Calculated properties

Calculations on orthorhombic lanthanum scandium telluride LaSc$_3$Te$_6$ [#36] with DFT-HSE06 yield a calculated smallest direct gap of 1.76 eV, a ρ of 5.08 g cm⁻³ and a decomposition energy (negative if stable) of 12 meV atom⁻¹.

In experiments on NdScO3 (Pnma), the band gap is 5.52 eV (film, ellipsometry). Calculations on orthorhombic neodymium scandium oxide NdScO$_3$ [#62] with PBE0 (remark: 4f levels left out) yield a calculated smallest direct gap of 6.93 eV and a calculated band-gap energy (incl. SOC) of 6.90 eV.

With DFT-HSE06, we obtain for Ba2Cu2RuO6 [C2/m] a calculated smallest direct gap of 0.58 eV.

Calculations on orthorhombic barium palladium scandium selenide BaPdSc$_2$Se$_4$ [#63] with DFT-HSE06 yield a calculated smallest direct gap of 1.14 eV and a calculated band-gap energy (incl. SOC) of 1.04 eV.

Calculations on monoclinic calcium magnesium ruthenium oxide Ca$_2$MgRuO$_6$ [#14] with DFT-HSE06 yield a calculated smallest direct gap of 0.98 eV.

With DFT-HSE06, we obtain for tetragonal Cs-Eu-Bi compound CsEuBi [#129] a calculated smallest direct gap of 1.45 eV.

With DFT-HSE06, we obtain for monoclinic AgF$_2$O$_2$P [#15] a calculated smallest direct gap of 3.60 eV and a calculated band-gap energy (incl. SOC) of 3.54 eV.

With r2SCAN+rVV10, we obtain for tetragonal cesium lanthanum indium iodide CsLaIn$_4$I$_8$ [#82] a calculated smallest direct gap of 2.24 eV.

With DFT-HSE06, we obtain for monoclinic sodium neodymium terbium sulfide Na$_3$NdTb$_2$S$_6$ [#12] (remark: 4f levels left out) a calculated smallest direct gap of 3.48 eV.

With DFT-HSE06, we obtain for monoclinic hafnium tin fluoride HfSn$_2$F$_8$ [#12] a calculated smallest direct gap of 5.38 eV, a calculated band-gap energy (incl. SOC) of 5.02 eV and a calculated min. direct gap (incl. SOC) of 5.35 eV.

Calculations on tetragonal lanthanum aluminum bromide LaAlBr$_6$ [#91] with DFT-HSE06 yield a calculated smallest direct gap of 4.89 eV.

Calculations on CaCdIn(OH)S3 [R3m] with HSE06+D3 yield a calculated smallest direct gap of 2.40 eV, a calculated band-gap energy (incl. SOC) of 2.01 eV, a ρ of 4.52 g cm⁻³ and a decomposition energy (negative if stable) of 11 meV atom⁻¹.

Calculations on rhombohedral mercury platinum oxide Hg$_2$Pt$_3$O$_8$ [#166] with DFT-HSE06 yield a calculated smallest direct gap of 2.21 eV, a calculated band-gap energy (incl. SOC) of 2.16 eV and a calculated min. direct gap (incl. SOC) of 2.16 eV.

Calculations on monoclinic lead uranium selenide PbU$_2$Se$_5$ [#14] with DFT-HSE06 yield a calculated smallest direct gap of 1.68 eV.

Calculations on orthorhombic lithium cobalt manganese oxide LiCoMnO$_4$ [#74] with DFT-r2SCAN yield a calculated smallest direct gap of 1.34 eV.

Calculations on tetragonal AtNTh [#129] with DFT-HSE06 yield a calculated smallest direct gap of 3.53 eV, a calculated band-gap energy (incl. SOC) of 2.71 eV and a calculated min. direct gap (incl. SOC) of 2.71 eV.